{"compound": "NpNa₂GeO₆", "space_group": "P4₂/m, #84", "method": "DFT (r2SCAN)", "net magnetic moment μ [μB/atom]": 0.10}
{"compound": "CdAg₂GeTeSe₃", "space_group": "Cm, #8", "system": "F replacing Te (F(Te)), under the most favorable growth conditions for the defect", "method": "r2SCAN+rVV10 with HSE06 band edges", "remark": "further charges may be stable", "ΔEf(q = +1) with the Fermi energy at the VBM [eV]": 0.69, "ΔEf(q = -1) with the Fermi energy at the VBM [eV]": 1.92}
{"compound": "TiRb₄O₄", "space_group": "P-1, #2", "method": "hybrid DFT (HSE06)", "calculated smallest direct band-gap energy Eg,dir [eV]": 4.41, "calculated Eg^SOC [eV]": 4.31}
{"compound": "TiBaAs₂", "space_group": "P6₃/mmc, #194", "system": "(0001) biaxial strain, ε = +3.6%", "method": "hybrid DFT (HSE06)", "calculated band-gap energy [eV]": 0.00}
{"compound": "InZn₄Cu₅", "space_group": "P4/mmm, #123", "system": "[110] axis strained uniaxially by +0.8%", "method": "hybrid DFT (HSE06)", "volume [Å3/atom]": 13.9}
{"compound": "orthorhombic copper monosulfide", "method": "DFT (r2SCAN)", "ħΩ_p [eV]": 3.4, "rms Fermi velocity [×10⁶ m/s]": 0.52, "electron–phonon coupling-weighted log-average phonon energy ħω_log [meV]": 8.7, "Allen–Dynes root-mean-square phonon frequency ω2 [meV]": 18, "Eliashberg function moment 2∫ω α²F(ω) dω [meV²]": 120, "λ-weighted median phonon energy [meV]": 6.6, "measured": "CuS (P63/mmc): plasma energy = 4.02 eV (nanostructure, Drude fit)"}
{"compound": "(10-1) Bi₂Ca₉Te₆ surface", "space_group": "P2₁/c, #14", "method": "r2SCAN+rVV10", "surface energy per unit area [J/m2]": 0.52}
{"compound": "BaNb₇O₉(001) deposited on Co₂FeAl(100)", "method": "r2SCAN+rVV10", "work of separation W_sep [J/m2]": 2.13, "d_min (film–substrate) [angstrom]": 1.97, "CPD [eV]": -1.22}